Simulation summary

r²SCAN run on orthorhombic GaNaO2 in Pna21, no. 33 finished: magnetization M = 0.0 μ_B/atom
r2SCANh run on BiSc3Nb4(PO4)8(SO4)4 in P1 finished: magnetization M = 0.0 μ_B/atom
r2SCAN+rVV10 run on monoclinic BrCd4HS4 in P21/m, no. 11 finished: magnetization M = 0.0 μ_B/atom
r²SCAN run on monoclinic Ce2GaRh2 in C2/c, no. 15 finished: magnetization M = 0.3 μ_B/atom
r2SCAN+U run on triclinic MgO4Ti2 in P1, no. 1 finished: magnetization M = 0.1 μ_B/atom
r²SCAN run on monoclinic Al5GaMn4 in C2/m, no. 12 finished: magnetization M = 1.1 μ_B/atom
r2SCAN+U run on orthorhombic Cs2FeLi3O4 in Ibam, no. 72 finished: magnetization M = 0.0 μ_B/atom
r²SCAN run on orthorhombic CCrNi in Pnma, no. 62 (remark: the magnetic order is undecided) finished: magnetization M = 0.0 μ_B/atom
r2SCAN+rVV10 run on monoclinic AgCuIn2S2Te2 in C2, no. 5 finished: magnetization M = 0.0 μ_B/atom
r²SCAN run on monoclinic PtRhV in C2/m, no. 12 finished: magnetization M = 0.0 μ_B/atom
PBEsol run on Fe3SnAl2 in P4/mmm, on the lattice of Fe3GaAl2 finished: magnetization M = 0.2 μ_B/atom
r²SCAN run on monoclinic CoIn2Ir3Ni in Cm, no. 8 finished: magnetization M = 0.4 μ_B/atom
r2SCAN+rVV10 run on triclinic C11H10Cl2N2NiO in P-1, no. 2 finished: magnetization M = 0.1 μ_B/atom
r²SCAN run on rhombohedral Ce3Li3MnSe8 in R-3m, no. 166 finished: magnetization M = 0.4 μ_B/atom
r²SCAN run on LiMgPdSn-type CoCrFeGa (remark: doubtful: the cells may be in different spin or electronic states, so their differences needn't come from the stated change) finished: magnetization M = 1.0 μ_B/atom [observed: saturation moment per atom = 0.5175 μB (cubic quaternary Heusler, LiMgPdSn type, 8 K, magnetisation isotherm)]
r²SCAN run on BaCu3Ga5 in I4mm finished: magnetization M = 0.0 μ_B/atom
r²SCAN run on monoclinic Eu3O10Os2 in C2/m, no. 12 finished: magnetization M = 1.3 μ_B/atom
r²SCAN run on monoclinic N3NbSi in C2/m, no. 12 finished: magnetization M = 0.0 μ_B/atom
r²SCAN run on NaGa3(N3)N3 in Pmn21 finished: magnetization M = 0.0 μ_B/atom
PBEsol run on MnFe3Ni8 in Fmmm finished: magnetization M = 1.3 μ_B/atom
r²SCAN run on hexagonal N2W in P63/mmc, no. 194 finished: magnetization M = 0.0 μ_B/atom
r²SCAN run on tetragonal B2Co5Sc2W in P4/mbm, no. 127 finished: magnetization M = 0.3 μ_B/atom
r²SCAN run on hexagonal Mn3N in P6322, no. 182 finished: magnetization M = 0.0 μ_B/atom
r2SCANh run on orthorhombic La3O7Sb in Cmcm, no. 63 finished: magnetization M = 0.0 μ_B/atom